When Ni6SnSe2 (I4mm) is calculated with DFT-r2SCAN, the Ni 3d electron count per atom (filled states) is 8.9, the occupied Ni 3d band centre relative to E_F is -1.97 eV, the Sn 5s electron count per atom (filled states) is 1.4, the occupied Sn 5s band centre relative to E_F is -9.02 eV, the Sn 5p electron count per atom (filled states) is 3.1 and the occupied Sn 5p band centre relative to E_F is -4.72 eV. When AgAlSnSe4 (I-4) (calculated at 600 K) is calculated with r²SCAN+rVV10, the lattice thermal conductivity along the a axis within a single 100 nm grain is 0.66 W m-1 K-1, the lattice thermal conductivity along the b axis within a single 100 nm grain is 0.66 W m-1 K-1 and the κ_L ∥ c (within one 100 nm grain) is 0.76 W m-1 K-1. When BaTaS3 (Pm-3m) is calculated with DFT-r2SCAN, the Ba 5d contribution to N(E_F) in states per eV per Ba atom is 0.062, the Ta 5d contribution to N(E_F) in states per eV per Ta atom is 0.85 and the S 3p contribution to N(E_F) in states per eV per S atom is 0.088. When LaMg4Pd2 (Cmmm) is calculated with DFT-r2SCAN, the unscreened plasma energy of the conduction electrons is 5.23 eV, the unscreened plasma energy (minimum over polarisation directions) is 4.45 eV, the lowest bulk plasmon energy is 9.80 eV, the Q_LSP (−ε′/ε″) at 633 nm is 1.3, the solar absorptance of an opaque sample is 27 % and the fraction of daylight transmitted by a 10-nm-thick film is 40 %. When NaNd2OsO6 (P2_1/c) (calculated at 600 K) is calculated with DFT-r2SCAN, the 100 × F_cubic/F_harmonic at classical thermal displacements is 23, the 100 × τ_4ph⁻¹/τ_total⁻¹ for heat-carrying modes is 15 and the coherence contribution to lattice thermal conductivity in percent is 27. We ran DFT-r2SCAN on Sr2Al3Ge (Pmm2) and found that its CIE 1976 lightness is 73, its CIE a* is 0.00, its CIELAB yellow-blue coordinate b* is 4 and its C* is 4. We ran DFT-r2SCAN on NaZr3O6 (Cm) and found that its E_f is -3.31 eV per atom. When Na3TaSeS3 (R3c) is calculated with DD-r²SCANH with spin-orbit coupling, the theoretical band gap is 3.71 eV. When AcGaO3 (R-3c) is calculated with r²SCANh, the theoretical band gap is 4.84 eV. We ran DFT-r2SCAN on Mg5Al2 (C2/m) and found that its electronic DOS at the Fermi energy is 0.36 per eV per atom. Experiment gives Ba2MgWO6 (Fm-3m) a highest zone-centre phonon of 812 cm⁻¹ (powder, Raman). When double perovskite barium magnesium tungstate (Fm-3m) is calculated with optB88-vdW (remark: without LO-TO splitting), the ω_max(Γ) is 790 cm-1. We ran rev-vdW-DF2 on Li2MoTe4 (I-42m) and found that its mass density is 4.590 g/cm³, its avg. NN distance r_NN is 2.617 Å, its lattice parameter a is 6.424 Å, its lattice parameter c is 10.88 Å and its average distance from the Li site to its 6 nearest neighbors is 2.910 Å. When Ba2Pt6ZnAs (C2/m) is calculated with DFT-r2SCAN, the plasma frequency is 3.05 eV, the rms electron group velocity at E_F is 4.55 ×10⁵ m/s, the product of resistivity and mean free path is 27.1 ×10⁻¹⁶ Ω m², the minimum plasma energy ħω_p is 1.85 eV, the highest plasma frequency ω_p in any direction is 3.59 eV and the product of resistivity and electron mean free path along the most favourable axis is 20.8 ×10⁻¹⁶ Ω m². When Sr2YNi2GaO7 (Ima2) is calculated with r²SCAN+U, the K/G is 2.11, the longitudinal sound velocity v_L is 5.87 km s⁻¹, the transverse elastic wave velocity v_t is 3.16 km s⁻¹, the Debye-averaged speed of sound is 3.53 km s⁻¹, the characteristic Debye temperature Θ is 446 K and the minimum lattice thermal conductivity κ_min is 1.2 W m-1 K-1. We ran DFT-r2SCAN on V2GaC (R3m) and found that its Bader volume averaged over V sites is 9.6 Å³, its Bader volume averaged over Ga sites is 17.5 Å³ and its Bader volume averaged over C sites is 10.3 Å³. We ran r²SCAN+rVV10 on the (001) surface of CuSc2SbTe2 (P2/m) and found that its work function is 5.07 eV. We ran DFT-r2SCAN on ScMo2Al3In (Fmm2) and found that its bulk elastic modulus is 139 GPa. When the Bi8Ge3O18(001) surface (P1) is calculated with DFT-r2SCAN (remark: may be polar), the E_surf is 0.47 J/m^2. We ran TASK on K2GeSe3 (P-1) and found that its theoretical energy difference ΔE_g between the smallest direct and fundamental band gaps in TASK is 0.09 eV. Measurements on ZnCr2Se4 (Fd-3m) find a = 10.498 Å (cubic spinel, 300 K, X-ray diffraction). When ZnCr2Se4 (Fd-3m) is calculated with DFT-r2SCAN, the lattice parameter a is 10.539 Å. When Ga at the Si position in GeSiCSn (Pmc2_1) (on 1 of 8 sublattice sites) is calculated with optB88-vdW (remark: doubtful: it includes the strain energy of another functional's geometry), the substitutional energy is 0.38 eV. When cubic AgCl(110) on top of pyrochlore La2Zr2O7(110) is calculated with r²SCAN+rVV10, the work of separation W_sep is 0.749 J/m^2, the minimum distance across the interface d_min is 2.14 Å and the interface dipole Δ is 1.72 eV. When the SrCa2Ga(110) surface (P4/mmm) (7.9 Å thick) is calculated with OFR2 (remark: doubtful: it includes the strain energy of another functional's geometry), the E_surf is 0.52 J/m^2. We ran GW (G0W0@r²SCAN) on MgBe4SSe4 (R3m) (under biaxial strain of +3% in the (10-10) plane, other dimensions fixed) and found that its theoretical minimum direct energy gap is 4.022 eV. We ran r²SCAN+rVV10 with HSE06 band edges on F at the S position in HgCd2SeS2 (Cmc2_1) and found that its (+/−) charge transition level above the VBM is 1.27 eV and its (+/−) charge transition level below the CBM is 0.12 eV. When Ti2CrRu (P4/mmm) is calculated with DFT-r2SCAN, the reflectance dip wavelength is 510 nm and the dip reflectivity R_dip is 53 %. We ran DFT-HSE06 on B on Si's site next to vanadium (V, which isn't a vacancy) on Si's site in 4H-SiC (P63mc) and found that its magnetic moment (q = 0) is 0 μ_B, its magnetic moment (q = -1) is 1 μ_B and its magnetic moment (q = -2) is 2 μ_B. When Cd2Hg3STe4 (Cm) ([010] axis strained uniaxially by -1.6%) is calculated with N12, the mean atomic volume is 32.8 Å^3/atom. We ran DFT-r2SCAN on KN5 (Pnma) and found that its 1D u_rms(K) at 0 K is 0.067 Å and its 1D u_rms(N) at 0 K is 0.079 Å. When MnTiV4O12 (C2) is calculated with r²SCAN+U shifted to the HSE06 gap, the theoretical absorption onset energy minus bandgap is 0.01 eV, the direct optical absorption onset E_onset at 10 μm⁻¹ is 3.06 eV, the direct absorption coefficient at 589 nm is 0.00 per μm and the theoretical maximum power conversion efficiency of a 0.5 μm thick solar cell from direct absorption is 12.3 %. We ran DFT-r2SCAN on Zr2Ni2P3 (C2/m) and found that its electronic DOS at the Fermi energy is 0.36 per eV per atom. We ran DFT-r2SCAN on Zn at the Co position in ZrCo2BSi (I4mm) (on 1 of 10 sublattice sites) and found that its lattice parameter a is 3.607 Å, its lattice parameter c is 9.106 Å, its average distance from the dopant site to its 4 nearest neighbors is 2.270 Å and its change in average atomic volume is 1.280 %.